DFT results

Formula, Space group, Functional, α_V/3 (300 K) [ppm/°C], Mode-averaged Grüneisen parameter at room temperature, C_p at room temperature [J/(mol K)], Entropy at 298.15 K [J/(mol K)], expt.
cadmium sulphide (CdS), #36, PBEsol, 2.970, 0.354, 46.32, 73.02, "CdS (P63mc): Grüneisen parameter 0.61 (298 K), heat capacity 47.38 J/(mol K), standard entropy 17 cal/(mol K) (298.16 K); CdS (wurtzite, P63mc): linear thermal expansion coefficient 4 10⁻⁶/K"
3C-aluminum nitride (AlN), -, PBE, 3.331, 0.808, 30.94, 20.82, "AlN (P63mc): heat capacity 30 J/(mol K) (298 K), standard entropy 20.2 J/(mol K) (single crystal, 298 K); AlN (wurtzite, P63mc): linear thermal expansion coefficient 4.3 10⁻⁶/K (ceramic, 298 to 673 K)"
Al2OsNi, #123, PBEsol, 8.373, 1.838, 90.20, 101.56, -
Pt3Rh, #221, PET-OMAD-S (machine-learned potential), 8.202, 2.453, 97.64, 148.24, -
Ca3NSb, #221, PET-OMAD-S (machine-learned potential), 12.71, 1.346, 114.90, 151.60, -
PbSn3O8, #71, PBEsol, 3.902, 0.785, 232.0, 241.4, -
GaAl3Sb4, #215, PBEsol, 4.587, 0.561, 184.64, 277.12, -
Ta, Im-3m, PBEsol, 6.625, 1.761, 25.43, 41.26, "linear thermal expansion coefficient 6.5 10⁻⁶/K (bcc, 293 K), Grüneisen parameter 1.75 (293 K, from expansion), heat capacity 25 J/(mol K) (293 K, listed as c_v), standard entropy 42 J/(mol K) (cubic)"
rock-salt silver bromide (AgBr), -, PBEsol, 28.16, 2.488, 52.30, 103.54, "linear thermal expansion coefficient 35 10⁻⁶/K (cubic, 350 K), Grüneisen parameter 2.28 (derived from expansion, compressibility and heat capacity), heat capacity 52.38 J/(mol K) (cubic), standard entropy 107.1 J/(mol K) (298.15 K, evaluated compilation)"
AlB2-type titanium diboride (TiB2), -, PET-OMAD-S (machine-learned potential), 5.548, 1.359, 44.43, 28.107, "linear thermal expansion coefficient 8.28 10⁻⁶/K, heat capacity 44.15 J/(mol K) (298.15 K), standard entropy 6.8 cal/(mol K) (298 K)"
hcp lithium metal (Li), -, PBE, 36.93, 0.824, 23.56, 26.98, "Li (Im-3m): Grüneisen parameter 0.9 (298 K), heat capacity 24.8 J/(mol K) (298.15 K, evaluated compilation); Li (Na type (bcc), Im-3m): standard entropy 29.1 J/(mol K) (298 K); Li (bcc, Im-3m): linear thermal expansion coefficient 47 10⁻⁶/K"
cubic niobium monocarbide (NbC), -, PBEsol, 5.603, 1.930, 37.52, 35.14, "linear thermal expansion coefficient 6.5 10⁻⁶/K (298 K), heat capacity 36.23 J/(mol K) (single crystal, 298 K), standard entropy 35.4 J/(mol K) (298 K)"
rock-salt RbCl, Fm-3m, PET-OMAD-S (machine-learned potential), 37.80, 1.581, 51.66, 95.96, "linear thermal expansion coefficient 36 10⁻⁶/K (293 K), Grüneisen parameter 1.439 (rock salt, 298 K), heat capacity 52.41 J/(mol K) (298 K), standard entropy 96 J/(mol K) (cubic, 298 K)"
Ru2ScZr, #123, PBEsol, 7.367, 1.675, 95.52, 122.36, -
NaCl-type yttrium monoselenide (YSe), -, PET-OMAD-S (machine-learned potential), 9.110, 1.222, 48.22, 73.92, -
rock-salt titanium carbide (TiC), -, PBEsol, 5.568, 1.567, 34.18, 23.82, "linear thermal expansion coefficient 7.7 10⁻⁶/K (ceramic, mean up to this temperature), heat capacity 8.08 cal/(mol K) (298.15 K, low-temperature calorimetry), standard entropy 24.2 J/(mol K) (298 K)"